First-principles data

compound & space group & case & method & remark & result & experimental value \\
\hline
Ag2Ba & No. 227 & - & PBE & - & crystal density 7.27 g/cm³; cohesive energy 2.49 eV per atom; electronic density of states at the Fermi level N(E_F) 0.33 per eV per atom & - \\
zinc-blende BP & No. 216 & at p = 20 GPa & GW (G0W0@PBE) & - & theoretical electronic band gap 1.8 eV & BP (F-43m) at ambient pressure: band gap = 2.1 eV (indirect) \\
ZnGaInO4 & No. 160 & (0001) plane strained biaxially by +2.4% & PBE & - & theoretical electronic band gap 1.0 eV & unstrained ZnGaInO4 (phase not stated): band gap = 3.4 eV \\
Sr2ZnN2 & I4/mmm & - & GW (G0W0@PBE) & - & theoretical electronic band gap 1.7 eV & - \\
UO2F2 & R-3m & - & r2SCAN & - & crystal density 6.15 g/cm³; decomposition energy (negative if stable) -109 meV/atom; cohesive energy 6.05 eV per atom & density = 6.37 g/cm³ (computed from X-ray data) \\
ordered inverse spinel TiMg2O4 & - & - & DD-r2SCANH & - & theoretical electronic band gap 6.5 eV & - \\
Zn4Mn2As2Te3 & No. 119 & double counting: following, kelvin: 600 & PBEsol+DMFT at 600 K, paramagnetic & - & PM-state E_gap (DMFT) 0.5 eV; largest dynamically screened local magnetic moment along a single axis in the paramagnetic phase (DMFT) 4.6 μ_B; largest instantaneous local magnetic moment along one axis from DMFT 4.66 μ_B & - \\
MgZn2-type Al2Hf & - & - & LDA & - & N(E) within ~0.4 eV of E_F 0.363 states/eV per atom & - \\
ZnLa2BaO5 & No. 140 & - & PBEsol & - & magnetic moment per atom 0.0 μ_B/atom & - \\
MgZnSe2 & P3m1 & - & HSE03 & - & theoretical minimum direct band gap 2.577 eV & - \\
CdSrO2 & No. 47 & - & HSE06 & - & V/N 15 Å³/atom & - \\
Ga4Ac & No. 139 & - & r2SCAN & - & crystal density 7.80 g/cm³; cohesive energy 3.53 eV per atom; electronic density of states at the Fermi level N(E_F) 0.25 per eV per atom & - \\
Cr2CuO7 & No. 5 & - & r2SCAN+U & - & crystal density 3.46 g/cm³; decomposition energy (negative if stable) 24 meV/atom & - \\
LiSbF4 & No. 88 & - & r2SCAN+rVV10 & - & enthalpy of formation -2.7 eV per atom & - \\
GaSrLiAs2 & No. 10 & - & r2SCAN & - & crystal density 4.56 g/cm³; cohesive energy 3.34 eV per atom & - \\
TaZrHf2N4 & No. 119 & - & PBEsol & - & V/N 11 Å³/atom & - \\
CoFe3Y2 & No. 166 & - & r2SCAN & - & max. atomic moment 2.68 μ_B; μ_0M 0.81 T; modulus of the electron spin polarization P(E_F) 16 %; E(lowest non-FM order) − E(FM) 99 meV per magnetic atom & - \\
MgNaH3 & No. 167 & - & r2SCAN+rVV10 & - & enthalpy of formation -0.3 eV per atom & MgNaH3 (Pnma): formation enthalpy = -145 kJ/mol (from hydrogen's equilibrium pressures) \\
AlTlRb2F6 & No. 225 & - & HSE06 & - & theoretical minimum direct band gap 6.69 eV; crystal density 4.75 g/cm³; decomposition energy (negative if stable) 12 meV/atom & - \\
HfSiC2 & No. 115 & (001) plane strained biaxially by +2% & HSE06 & doubtful: the step to a band edge, which was taken from another method's bands, may not hold here & theoretical electronic band gap 0.6 eV & - \\
Pb3As2O8 & No. 166 & - & HSE06 & - & theoretical electronic band gap 4.3 eV & - \\
LiZnI7 & P1 & - & r2SCAN & - & static dielectric constant ε_0 10 & - \\
BiMg2RbTe & No. 107 & - & r2SCAN+rVV10 & - & magnetic moment per atom 0.0 μ_B/atom & - \\
Al6Ca & No. 221 & - & PBEsol & - & enthalpy of formation 0.5 eV per atom & - \\